DFT results

* TiAu2 [I4/mmm], double counting: fixed, kelvin: 600: r2SCAN+DMFT at 600 K with a fixed double counting spectral weight on magnetic ions normalised to the total at the poorer edge of the DMFT energy gap, assigned 0 if there is no gap or a broad band sets it 0.00 %
* Ca2ZnBi2 [Cmc2_1], conduction electrons: HSE06 + SOC maximum power factor divided by relaxation time at room temperature 2.9 ×10¹⁰ W/(m K² s), maximum power factor divided by relaxation time at 600 K 10 ×10¹⁰ W/(m K² s), maximum power factor divided by relaxation time at 900 K 20 ×10¹⁰ W/(m K² s)
* BaMgTe2O7 [Ama2], interstitial hydrogen atom, in the growth environment that most promotes this defect: r2SCAN with HSE06 band edges formation energy in the +1 charge state with the Fermi level at the valence band maximum -1.84 eV, formation energy in the -1 charge state with the Fermi level at the valence band maximum 3.84 eV
* monoclinic NaNiO2: r2SCAN+U largest sphere-integrated spin magnetic moment 0.99 Bohr magnetons; vs experimental value: ordered moment 1 μB (monoclinic Jahn-Teller distorted layered structure, powder, for Ni, neutron diffraction)